First-principles data

* Mo2WN6 (P-62m, hexagonal): DFT (r2SCAN) calculated bandgap energy 0.95 eV
* LuCdAsS (R3m, rhombohedral), lattice parameters set to CdInAsS values: DFT (r2SCAN) lowest ω_opt(Γ) (< 0 if imaginary) 23.93 cm-1
* Y2MgCu2 (C2/c): DFT (r2SCAN) interband part of Im ε(ω) at a photon energy of 3 eV 5.6, interband part of Im ε(ω) at a photon energy of 5 eV 4.2
* Ti2Sn3O10 (Cmm2), electrons: HSE06+SOC S at carrier concentration 1e+18 cm⁻³ and T = 900 K -666 μV K⁻¹, S at carrier concentration 1e+19 cm⁻³ and T = 900 K -468 μV K⁻¹, S at carrier concentration 1e+20 cm⁻³ and T = 900 K -274 μV K⁻¹, S at carrier concentration 1e+21 cm⁻³ and T = 900 K -110 μV K⁻¹
* kesterite-type CZTS: r²SCAN+SOC (remark: The undoped crystal's own electrons and holes change the coefficient by 10 μV/K or more up to 10¹⁸ per cm³ at 600 K and up to 10¹⁹ at 900 K, and the second set's often at heavier doping and lower temperature too. Those values, of which some even have their sign reversed, hang on the gap, and on giving electrons and holes the same relaxation time. r2SCAN usually makes a gap too narrow. HSE06 gives these bands a gap of 1.32 eV) undoped electrical conductivity over relaxation time at 300 K 0.00015 ×10¹⁸ per Ω m s, undoped electrical conductivity over relaxation time at 600 K 0.047 ×10¹⁸ per Ω m s, undoped electrical conductivity over relaxation time at 900 K 0.39 ×10¹⁸ per Ω m s
* Pd3Cs2Se4 (Fmmm, orthorhombic), V_Se^{×}: DFT (r2SCAN) net magnetic moment of the vacancy supercell relative to the pristine supercell 0.00 μB
* orthorhombic BaTiO3 (100) on a MgAl2O4 (100) substrate: r²SCAN+rVV10 shortest interatomic distance across the interface 1.77 Å
* vanadium dioxyfluoride (P1, triclinic): DFT (r2SCAN) effective mass of electrons at an angle of 26° to [110] 5.3 m₀, effective mass of electrons at an angle of 22° to [011] 12 m₀
* Ti2FeH2 (I4/mmm): DFT (r2SCAN) highest magnetic moment on any atom 2.02 μB, magnetisation μ_0M 0.00 T, Fermi-level spin polarization magnitude 0.00 %, FM stabilisation energy against the most favourable competing order -35 meV per magnetic atom
* Si8BC8P (P3m1, trigonal), carriers: electrons: HSE06 with spin-orbit coupling where it matters, over all directions electron effective mass m* 0.35 m₀
* SrSn(PO4)2 (C2/c), (100) surface, ending in half a plane of Sr over O, from the bulk band edges: DFT (r2SCAN) surface EA 0.24 eV
* NiCrCaP2 (I-4m2, tetragonal): r²SCAN+SOC m_L(Cr) with spins along the c direction -0.014 μB, m_L(Ni) with spins along the c direction 0.027 μB, orbital moment per Ni atom (M ∥ a) 0.015 μB
* CdMn2O4 (I41/amd): r²SCAN+U zz component of the O electric-field-gradient tensor in its principal axis system -2.62 ×10²¹ V/m², asymmetry parameter of the electric field gradient at O 0.04, magnitude of the O quadrupole coupling constant 1.62 MHz, highest pure quadrupole resonance frequency of oxygen 0.486 MHz
* PaLiN2 (I41/amd, tetragonal): hybrid DFT (HSE06) calculated bandgap energy 2.93 eV
* Au7Ca2Ge2 (C2/m, monoclinic): DFT (r2SCAN) spectral extent of optical hyperbolicity 0.00 eV, average imaginary part of the interband relative permittivity (800–2500 nm) 45
* ZnIn2S4 (R3m), sheet, 2 layers: rVV10 cleaving energy 0.61 J m-2
* germanium phosphide (R3m, rhombohedral): r²SCAN+rVV10 (remark: without LO-TO splitting) maximum zone-center phonon frequency (no LO-TO splitting) 379 cm-1; vs observed: GeP (C2/m): highest zone-centre phonon = 375 cm⁻¹ (single crystal, polarised Raman)
* InY3S6 (Cmc21, orthorhombic): DFT (r2SCAN) volume 23.7 Å³/atom
* potassium hexafluoroaurate (R-3, rhombohedral): SevenNet-0+D3(BJ) (machine-learned potential) lowest ω_opt(Γ) (< 0 if imaginary) 71.64 cm-1
* Sn2Si5 (R3m, rhombohedral): GFN1-xTB (tight binding) volume 24.8 Å³/atom
* monoclinic hafnia, (S_O + V_Hf) complex: hybrid DFT (HSE06) (remark: the host may rearrange around S_O–v_Hf(+4); S_O–v_Hf can rearrange into a lower defect) defect magnetic moment μ in the q = +4 state 0 μB
* YSeF (P21/m), Mg on Y's site, site 2e at 0.54 0.25 0.37, in the growth that favours it most: r²SCAN with HSE06 band edges (remark: further charges may be stable) defect formation energy at mid-gap 0.32 eV
* V (110) in contact with bixbyite-type Sc2O3 (110): r²SCAN+rVV10 with HSE06 band edges n-SBH 1.40 eV
* Ta2AlTiC4 (P2/m, monoclinic): vdW-DF2 volume 11.2 Å³/atom
* MnRuBr6 (C2/m), -0.8% biaxial strain in the (010) plane: r²SCAN+rVV10 calculated bandgap energy 0.00 eV
* potassium pentafluorotellurate (Pbcm, orthorhombic): DFT (r2SCAN) minimum Te–F interatomic distance 1.90 Å, minimum K–F interatomic distance 2.68 Å
* Ni2BiS (I-42d): DFT (r2SCAN) absorption cross section per unit volume of a small sphere in water from 400 to 700 nm 17 μm²/μm³, absorption cross section per unit volume of a small sphere in water from 700 to 1350 nm 4.3 μm²/μm³
* Be3SeS2 (Cmc21, orthorhombic): hybrid DFT (HSE06) volume 15.2 Å³/atom
* ordered Cs0.5Li0.5MgCl3 (C2/c, monoclinic): r²SCAN+rVV10 mean Bader charge on cesium atoms 0.88 e, mean Bader charge on lithium atoms 0.90 e, mean Bader charge on magnesium atoms 1.74 e, mean Bader charge on chlorine atoms -0.88 e
* V12FeGa3 (Pmmm), u: 7.6, double counting: fixed, bands: r2scan, kelvin: 600: r²SCAN+DMFT at 600 K with U = 7.6 eV and a fixed double counting, paramagnetic paramagnetic DMFT band gap 0.0 eV, DMFT mass renormalization 1.43, DMFT Sommerfeld coefficient C_el/T per formula unit 60.6 mJ/(mol K²), maximum persistent local magnetic moment along one axis in the paramagnetic state (DMFT) 0.35 μB, largest DMFT instantaneous local moment m_inst along the spin quantisation axis 1.92 μB
* Hg2AgBS4 (Pmn21, orthorhombic), Li_Hg: hybrid DFT (HSE06) transition level ε(+/−) measured from the VBM 0.42 eV, transition level ε(+/−) measured down from the CBM 1.22 eV
* HfRuP (P-62m), (11-21) surface, ending in 2 P over 2 Hf and, on the other side, ending in RuP over Hf: DFT (r2SCAN) avg. surface energy γ_s 1.75 J m-2, mean tensile surface stress averaged over in-plane directions 1.5 N/m